rev-vdW-DF2 predicts that W4TiSe10 (P-3m1) has a volume per atom of 20.6 Å³ per atom.
PBEsol predicts that CaSrRbO6I (R3) (pressure: 10 GPa) has a volume per atom of 14.1 Å³ per atom.
r²SCAN+rVV10 predicts that MgS5Cl4 (P1) has a volume per atom of 25.6 Å³ per atom.
LDA+SOC gives SnPbTe2 (R-3m) a volume per atom of 31.2 Å³ per atom.
r2SCAN predicts that LiCd4Ge5O14(OH) (P-1) has a volume per atom of 12.7 Å³ per atom.
HSE06 predicts that CdK2SiTe4 (I-42m) (biaxial ε_∥ = +3%, (110) plane) has a volume per atom of 35.4 Å³ per atom.
r²SCAN+rVV10 predicts that Cr4AlLiTe8 (F-43m) has a volume per atom of 26.6 Å³ per atom.
r2SCAN predicts that Mo6WTa2 (C2/m) has a volume per atom of 16.1 Å³ per atom.
r2SCAN predicts that PdNiHf (Amm2) has a volume per atom of 15.3 Å³ per atom.
r2SCAN predicts that Sr5BaSi2O10 (Fmm2) has a volume per atom of 14.7 Å³ per atom.
PBEsol predicts that Y3SiN (Pm-3m) (remark: doubtful: two programs disagree under PBEsol) has a volume per atom of 20.1 Å³ per atom.
r2SCAN gives ZnSc3 (Immm) a volume per atom of 21.5 Å³ per atom.
SevenNet-l3i5 (machine-learned potential) predicts that ZnLa2O2 (I4/mmm) has a volume per atom of 23.1 Å³ per atom.
mBEEF gives Al6Rh4TiTa (I4/mmm) a volume per atom of 14.0 Å³ per atom.
Experimentally, Bi2SrO6 (P-31m) has a volume of 15.77 Å³/atom (diffraction). PET-OMAD-S (machine-learned potential) gives Bi2SrO6 (P-31m) a volume per atom of 15.9 Å³ per atom.
r2SCAN predicts that PtRhV (C2/m) has a volume per atom of 14.1 Å³ per atom.